Simulation summary

r2SCAN gives TiKIO₆ in P312 a volume of 15.3 Å³/atom. r2SCAN predicts that Zr₃HfC₂Te₂ in P3m1 has a volume of 18.1 Å³/atom. r2SCAN predicts that IrGe in Pnma has a volume of 15.6 Å³/atom. When it is measured, the volume is 15.37 Å³/atom (diffraction). r2SCAN predicts that Sr6Ge in P21/m has a volume of 47.0 Å³/atom. HISS predicts that Ga₆Ir₂CeLa in Amm2 (+2% biaxial strain parallel to (001)) has a volume of 19.7 Å³/atom. WC predicts that Mg2Si in Fm-3m has a volume of 21.1 Å³/atom. Experimentally, it has a volume of 21.34 Å³/atom (diffraction). r2SCAN gives La2Cu3GaSn4 in P-4m2 a volume of 22.1 Å³/atom. r2SCAN gives InGaBAlSb₄ in Pm a volume of 27.7 Å³/atom. r2SCAN predicts that BeB12N2 in R-3m has a volume of 7.2 Å³/atom. r2SCAN gives Al₆YGd in P6̄m2 a volume of 19.8 Å³/atom. PET-MAD-S 1.6+D3(BJ) (machine-learned potential) predicts that brookite TiO2 in Pbca (-0.75% uniaxial strain along [100]) has a volume of 10.6 Å³/atom. When unstrained TiO2 (Pbca) is measured, the volume is 10.72 Å³/atom (diffraction). r2SCAN gives Ru₂Ti₃ in P4/mmm a volume of 14.9 Å³/atom. optB86b-vdW gives MoNb₃Te₈ in Pm a volume of 26.1 Å³/atom. PET-OMat-S (machine-learned potential) predicts that Li₂O in Fm3̄m has a volume of 8.3 Å³/atom. In experiments on it, the volume is 8.22 Å³/atom (diffraction). GFN1-xTB (tight binding) gives Rh in Fm3̄m (+1% uniaxial strain parallel to [110]) a volume of 14.3 Å³/atom. Measurements on unstrained Rh (Fm-3m) find a volume of 13.75 Å³/atom (diffraction). r2SCAN+rVV10 predicts that FrAuCl4 in C2/c has a volume of 31.1 Å³/atom. r2SCAN predicts that GaMn₆ScGe₅ in P6̄m2 has a volume of 14.3 Å³/atom. r2SCAN predicts that BeTi₃B₄C in P6̄m2 has a volume of 8.6 Å³/atom. r2SCAN gives Zr5Co4Ru in P4/mmm a volume of 16.7 Å³/atom. r2SCAN+rVV10 predicts that Si₃BP₅ in P1 has a volume of 18.9 Å³/atom. PBEsol gives AlKO₂ in C2 a volume of 19.1 Å³/atom. Measurements on AlKO2 (Pbca) find a volume of 14.35 Å³/atom (diffraction). r2SCAN gives luzonite-type Ga₃InN₄ a volume of 12.4 Å³/atom. HSE06 gives In₂ZnCu₂S₅ in Cm a volume of 21.2 Å³/atom. r2SCAN+rVV10 gives CeErSe3 in Cmcm a volume of 26.4 Å³/atom.